Computed values

Crystal; Space group; System; lab value; Functional; Remark; Result
Mo3S3Se2Te; Cm; +0.75% biaxial strain in the (001) plane; -; r2SCAN+D3(BJ); without LO-TO splitting; top optical phonon 424 cm⁻¹
Ca2Ni3Sn; R-3m; 119Sn Mössbauer spectrum; -; r²SCAN; -; "isomer shift against CaSnO3 or SnO2 (Sn) 1.59 mm/s; quadrupole splitting (Sn) -0.05 mm/s; field gradient Vzz (Sn) 0.62 ×10²¹ V/m²; field gradient's asymmetry (Sn) 0.00"
orthorhombic RuNiCrMo; Pmmm; -; -; r²SCAN; -; "quadrupole coupling size (Cr) 4.15 MHz; highest NQR line (Cr) 2.18 MHz; field gradient Vzz (Ni) 0.61 ×10²¹ V/m²; field gradient's asymmetry (Ni) 0.98; quadrupole coupling size (Ni) 2.38 MHz; highest NQR line (Ni) 1.37 MHz"
Ti3Ni3Rh; P63/m; -; -; r²SCAN; -; "quadrupole coupling size (Ni) 21.6 MHz; highest NQR line (Ni) 11.5 MHz; field gradient Vzz (Rh) -1.16 ×10²¹ V/m²; field gradient's asymmetry (Rh) 0.00"
anatase-type zirconium oxide; I41/amd; at 4 GPa; ZrO2 (P21/c) at ambient pressure: volume = 11.74 Å³/atom (diffraction); HSE; -; volume 14 Å³ per atom
monoclinic CrMgF5; P21/c; -; -; r2SCAN+U; -; net moment 0.4 μB per atom
orthorhombic Sn8AlLa4; Pmm2; -; -; r²SCAN; -; states at Fermi level with spin-orbit coupling 0.35 per eV per atom
tetragonal AuAgBaGe2; I-4m2; -; -; r²SCAN; metallic, and in good metals electrons carry most of the heat; "electronic thermal conductivity by Wiedemann Franz at 300 K 35 W/(m K); bulk over shear modulus 1.99; longitudinal sound speed 3.67 km/s; transverse sound speed 2.02 km/s; mean sound speed 2.25 km/s; Debye temperature 236 K; minimum lattice thermal conductivity 0.53 W/(m K)"
tetragonal Al5NiHf; P4/mmm; -; -; GGA-PBEsol; -; "elastic constant C33 210.9 GPa; elastic constant C44 54.56 GPa; Poisson's ratio (Hill average) 0.263; longitudinal speed of sound in a polycrystal 6.042 km/s; transverse speed of sound in a polycrystal 3.424 km/s; elastic Debye temperature 451.5 K"
tetragonal Ga2Ca3O6; I4/mmm; +2% uniaxial strain along [100]; -; GGA-PBEsol; -; "onset of strong absorption (10 per μm) 4.387 eV; reflectance at 589 nm 13.38 %; refractive index at 589 nm 2.153; extinction coefficient at 589 nm 0.000; refractive index at 193 nm 2.625; extinction coefficient at 193 nm 0.839"
monoclinic GaGeBr5; Cc; -; -; r2SCAN+rVV10; -; "electrons per atom (filled shells, Br 4p) 5.3; band centre from the valence band top (filled shells, Br 4p) -1.99 eV"
CsHgBr3; P3121; -; -; r2SCAN and r2SCAN+rVV10; signs depend on the cell's orientation; "electrons' part of the Pockels coefficient (r11) 0.00 pm/V; electrons' part of the Pockels coefficient (r41) 0.00 pm/V"
AlGa2MgCa; -; film with its surfaces parallel to the (100) planes, about 11 Å thick, with In for the outermost Al; -; r²SCAN; -; density of states within about 0.2 eV of the Fermi level 0.377 states/eV per atom
orthorhombic Ba5P4; Cmce; -; -; HSE06 + spin-orbit coupling; -; "undoped Seebeck coefficient (a, 900 K) 88 μV/K; undoped Seebeck coefficient (b, 900 K) 271 μV/K; undoped Seebeck coefficient (c, 900 K) 525 μV/K"
tetragonal Cu3SiO4; P4/n; -; -; r2SCAN+U+rVV10; -; "twist of the spin spiral 178 ° per nm; period of the spin spiral 20 Å; angle from collinear of the spiral's nearest spins that turn 88 °"
Hf3Pt2AuZn3; P-62m; -; -; r²SCAN; -; energy of formation -0.8 eV per atom